DFT results

Q: What does DFT-r2SCAN give for Cs2ZnClF3 (Pnma)?
A: The net spin moment is 0.00 μ_B/atom.

Task: estimate the HSE06@PBE result for K2Se (potassium selenide) (Fm-3m) (using the K2Te cell parameters).
Answer: calculated band-gap energy 2.60 eV

Q: What does DFT-r2SCAN give for ThNiSi2 (Cmcm)?
A: The atomic volume is 17.3 Å³ per atom.

Q: What does r2SCAN+U give for ZnAlCrO4 (P-4m2)?
A: The density ρ is 5.01 g/cm^3 and the formation energy ΔE_cp relative to the most competing phases is 2 meV atom⁻¹.

Q: What does DFT-r2SCAN give for GdNi5 (P6/mmm)?
A: The largest local moment is 7.09 μB, the magnetisation μ_0M is 0.76 T, the spin polarization ratio at the Fermi energy (absolute value) is 56 % and the energetic preference for ferromagnetism over the lowest-lying alternative ordering is -18 meV per magnetic atom.
In the lab, GdNi5 (P6/mmm) shows a saturation moment per atom of 1.033 μB.

Q: What does r2SCAN+U+rVV10 give for MgNiO2 (P4/mmm)?
A: The calculated minimum direct energy gap is 3.95 eV.

Q: What does GW (G0W0 from PBEsol) give for HfZrO4 (Cmmm)?
A: The calculated band-gap energy is 5.25 eV.

Q: What does HSEsol give for MgZnBe4N4 (P-3m1)?
A: The calculated minimum direct energy gap is 5.80 eV, the density ρ is 4.05 g/cm^3 and the formation energy ΔE_cp relative to the most competing phases is 38 meV atom⁻¹.

Q: What does r2SCAN+rVV10 give for the (010) surface plane of GeS (germanium monosulfide) (P1)?
A: The surface ionization energy (IE) calculated with a semilocal XC functional is 5.30 eV and the depth of the conduction band minimum below the vacuum level in semilocal DFT is 4.21 eV.
Measurements on GeS (Pnma) find a surface electron affinity of 4.11 eV (photoemission ionisation energy minus band gap). Measurements on GeS (orthorhombic layered, Pnma) find a surface ionisation energy of 5.74 eV (XPS).

Task: estimate the r2SCAN+U result for FeMoTeO6 (P21212).
Answer: net spin moment 0.00 μ_B/atom

Q: What does PET-MAD-S 1.6 (machine-learned potential) give for CuPt-ordered In0.5Ga0.5As?
A: The lowest q = 0 optical phonon frequency ν_opt (minus sign if imaginary) is 52.56 1/cm.

Q: What does DFT-r2SCAN give for Zr2Co (I4/mcm) (no spin)?
A: The density ρ is 7.27 g/cm^3 and the DOS at the Fermi level is 1.04 per eV per atom.

Task: estimate the DFT-PBEsol result for AcTaO4 (Cmc21) (temperature: 300).
Answer: four-phonon scattering fraction for heat-carrying phonons at room temperature (BTE, PBEsol) 10 % and PBEsol BTE phonon MFP at 50% thermal conductivity accumulation at room temperature 6.1 nm

Task: estimate the phonons alone in PBEsol, at 300 K result for ScSiS (P4/nmm).
Answer: electron mean free path at room temperature 10.0 nm

Task: estimate the DFT-r2SCAN result for Ca2Ir2Ge (C2/m).
Answer: formation energy per atom -0.46 eV atom⁻¹

Q: What does DFT-r2SCAN give for NaBa2Cd6 (I41/amd)?
A: The net spin moment is 0.00 μ_B/atom.